By experiment, one obtains for CoH (Fm-3m, 8 atoms per cell, powder, 95 K, neutron diffraction) a unit cell volume of 51.16 Å³.
By experiment, one obtains for TaReSi (orthorhombic TiFeSi type, Ima2, 36 atoms per cell, 300 K, powder XRD) a unit cell volume of 537.2 Å³.
By experiment, one obtains for Ce2NCl3 (Ibam, Z = 4, 293 K, diffraction) a unit cell volume of 575.4 Å³.
Measurements on SrCaSn (Pnma, 12 atoms per cell, diffraction) yield a unit cell volume of 421.5 Å³.
By experiment, one obtains for Ta2PdS6 (C2/m, 18 atoms per cell, diffraction) a unit cell volume of 346.6 Å³.
Measurements on Ti4AlN3 (MAX phase, P63/mmc, Z = 2) yield a unit cell volume of 179.7 Å³.
Measurements on Sb2S3 (Pnma, Z = 4, diffraction) yield a unit cell volume of 485 Å³.
Measurements on USi2Rh2 (I4/mmm, Z = 2, diffraction) yield a unit cell volume of 160.8 Å³.
Measurements on LiPd2Si (Heusler L21, Fm-3m, 16 atoms per cell, 300 K, powder XRD) yield a unit cell volume of 206 Å³.
By experiment, one obtains for MnV2O4 (Fd-3m, Z = 8, powder XRD) a unit cell volume of 618.6 Å³.
Measurements on ReB2 (P63/mmc, 6 atoms per cell, diffraction) yield a unit cell volume of 54.46 Å³.
By experiment, one obtains for Mn3P4H2Pb2O16 (P21/c, 54 atoms per cell, 296 K, diffraction) a unit cell volume of 663.9 Å³.
Measurements on Te3As2 (C2/m, 20 atoms per cell, 300 K, diffraction) yield a unit cell volume of 566.9 Å³.
Measurements on Ti4AlN3 (hexagonal, P63/mmc, 16 atoms per cell) yield a unit cell volume of 181.3 Å³.
By experiment, one obtains for NbB2 (AlB2 type, P6/mmm, 3 atoms per cell) a unit cell volume of 27.37 Å³.
By experiment, one obtains for N2H8CuC4O5 (P212121, Z = 4, 206 K, diffraction) a unit cell volume of 764.9 Å³.